Calculated properties

According to DFT-PBEsol, SrAgSn (space group P63/mmc) (on the lattice of BaAgSn) has a resistivity from phonons at 300 K (in the basal plane) of 53.90 μΩ cm, an electron-phonon coupling constant λ of 0.940 and an electrons' mean free path at 300 K of 3.699 nm. According to DFT-r2SCAN, As2 Hf1 Zr2 (space group P4/mbm, No. 127) has a volume of 19 Å³/atom. At the DFT-r2SCAN level, In1 Sc2 Zr5 (space group Amm2, No. 38) shows a mean interband ε2 from 800 to 2500 nm of 50. At the r2SCAN+rVV10 level, C12H9ClN4Pt (space group C2/c, No. 15) shows a mean Bader charge (Pt) of 0.65 e, a mean Bader charge (C) of 0.20 e, a mean Bader charge (N) of -0.84 e, a mean Bader charge (H) of 0.10 e and a mean Bader charge (Cl) of -0.67 e. At the r2SCAN with HSE06 band edges level, an oxygen self-interstitial (O_i) in ordered K1.25Na0.75MoO4 (space group P1, No. 1) (in the growth that favours it most) shows a formation energy with Fermi level at valence band top (charge +1) of 0.66 eV, a formation energy with Fermi level at valence band top (charge 0) of 1.94 eV, a formation energy with Fermi level at valence band top (charge -1) of 5.39 eV and a formation energy with Fermi level at valence band top (charge -2) of 9.25 eV. At the DFT-r2SCAN level, Al2 Cr3 Fe1 (space group P4mm, No. 99) shows a mean Bader charge (Cr) of -0.19 e, a mean Bader charge (Fe) of -0.78 e and a mean Bader charge (Al) of 0.68 e. At the DFT-r2SCAN level, CmAg5 (space group F-43m, No. 216) shows a volume of 20 Å³/atom. At the DFT-r2SCAN level, monoclinic praseodymium scandium borate shows a vibrational free energy (50 K) of 97 meV/atom, a vibrational free energy (100 K) of 96 meV/atom, a vibrational free energy (200 K) of 89 meV/atom, a vibrational free energy (298 K) of 77 meV/atom, a vibrational free energy (600 K) of 7 meV/atom and a vibrational free energy (1000 K) of -136 meV/atom. According to TASK, InAl4As3Sb2 (space group Imm2) has a mean electron mass of 0.22 m_e. At the DFT-r2SCAN level, the (100) surface of Al2SiO4F2 (space group Pnma) (ending in half a plane of O2F4 over 2 Al, from the bulk band edges) shows a surface ionization energy of 10.4 eV. According to PET-MAD-S 1.6 (machine-learned potential), Al3 Cu3 Ru1 (space group R3m, No. 160) (remark: without LO-TO splitting) has a top optical phonon of 379 cm-1. According to DFT-r2SCAN, Sc2RhGa (space group Fm-3m) has an absorption of a small sphere in water (400 to 700 nm) of 16 μm²/μm³ and an absorption of a small sphere in water (700 to 1350 nm) of 10 μm²/μm³. At the r2SCAN+SOC level, Ca2 N2 Y1 (space group C2/m, No. 12) shows a density of states within about 0.4 eV of the Fermi level of 0.148 states/eV per atom. According to DFT-r2SCAN, a neutral gallium vacancy defect (Vac_Ga) in C2 Ga1 Ti1 Zr2 (space group P6_3/mmc, No. 194) has a change of the net moment by a vacancy of 0.00 μB. At the DFT-PBEsol level, PbSc2SnO6 (space group R3) shows a lowest optical phonon at the zone centre (negative if imaginary) of 81.68 cm⁻¹. According to r2SCAN+rVV10, C10H10Cu2O12 (space group P2_1/c, No. 14) has an electron mass (at 5° from c) of 4.9 m_e and an electron mass (at 5° from the normal to the bc plane) of 34 m_e. According to r2SCAN+U, Cs2U3MoO12 (space group R-3m) has a mean electron mass of 8.00 m_e. At the r2SCAN + SOC level, holes in HfGeTe4 (space group Cmc21) (remark: The undoped crystal's own electrons and holes change the coefficient by 10 μV/K or more up to 10¹⁸ per cm³ at 600 K and up to 10¹⁹ at 900 K, and the second set's often at heavier doping and lower temperature too. Those values hang on the gap, and on giving electrons and holes the same relaxation time. r2SCAN usually makes a gap too narrow. HSE06 gives these bands a gap of 0.64 eV) shows a highest power factor over relaxation time (with a coefficient of at least 100 microvolt per K, 300 K) of 2.4 ×10¹⁰ W/(m K² s) and a highest power factor over relaxation time (with a coefficient of at least 100 microvolt per K, 600 K) of 11 ×10¹⁰ W/(m K² s). At the DFT-r2SCAN level, SrTi(AsO4)2 (space group C2/m) shows a mean electron mass of 1.70 m_e. According to r2SCAN+rVV10, Mg1 Pb2 S5 Sn1 (space group Cmc2_1, No. 36) has a calculated least direct gap of 0.99 eV and a calculated band gap with spin-orbit coupling of 0.86 eV. At the DFT-r2SCAN level, Ag2 Cu1 Mg1 (space group I4/mmm, No. 139) shows an energy of formation of -0.1 eV/atom. At the DFT-HSE06 level, cobalt at the hafnium position (Co_Hf) in Hf1 Li1 Rb1 S3 (space group Cmcm, No. 63) shows a transition level above valence band (+1/-1) of 0.71 eV, a transition level below conduction band (+1/-1) of 1.80 eV, a transition level above valence band (-1/-2) of 0.87 eV and a transition level below conduction band (-1/-2) of 1.64 eV. In experiments on Hf0.5Ti0.5O2 (Pbcn), the density is 7.21 g/cm³. At the DFT-r2SCAN level, ordered Hf0.5Ti0.5O2 (space group C2/c, No. 15) shows a density of 7.66 g/cm³, an energy above competing phases of 6 meV/atom and a cohesive energy of 7.29 eV/atom. In experiments on unstrained ZnIn2Se4 (alloy, I-42m), the smallest direct gap is 1.82 eV. According to optB88-vdW+U, ZnIn2Se4 (space group P-42m) (+2% biaxial strain in the (001) plane) has a calculated smallest direct gap of 0.740 eV.